First-principles data

Crystal	Symmetry	System	Method	Result	measured
Zn2TiO4	P4322	-	the RPA on the bulk modulus (on r2SCAN's orbitals)	B_RPA 180 GPa	Zn2TiO4 (alloy, Fd-3m): bulk modulus = 162 GPa (synchrotron XRD in a diamond-anvil cell)
La2RhAuZn	P21/m	-	r²SCAN	L* value 75; colour parameter a* 1; yellowness (b*) 0.00; C* (CIELAB color) 1	-
HfTiO4 (hafnium titanate)	P-1, No. 2	Cl substitutional on O, site 2i at 0.22 0.08 0.88	HSE06	300 K emission peak width (FWHM) for capture of a VBM hole by the 0 charge state 0.65 eV	-
perovskite SrIrO3	Pnma	at 300 K	r²SCAN	intragranular κ_lat along the a axis (grain size 100 nm) 2.9 W/(m K); intragrain lattice thermal conductivity along b for a grain size of 100 nm 3.1 W/(m K); intragranular κ_lat along the c axis (grain size 100 nm) 2.9 W/(m K)	-
HfTa2Fe3	P4/mmm, No. 123	-	HSE06	net magnetization 0.4 μB/atom	-
NaSbO3/AgTaxNb1−xO3 (x = 0.25) heterojunction, (001) orientation, at the in-plane lattice constant of K0.5Na0.5NbO3	-	-	a dielectric-dependent hybrid + spin-orbit coupling	hole barrier from NaSbO3 into AgTa0.25Nb0.75O3 -1.33 eV; calculated band gap of NaSbO3 3.04 eV; calculated band gap of AgTa0.25Nb0.75O3 2.44 eV	-
AgVO3 (silver metavanadate)	R-3, No. 148	-	r2SCANh	calculated E_gap 2.6 eV	-
Cs2CaTe2	Ibam, No. 72	-	PBEsol	calculated E_gap 2.2 eV	-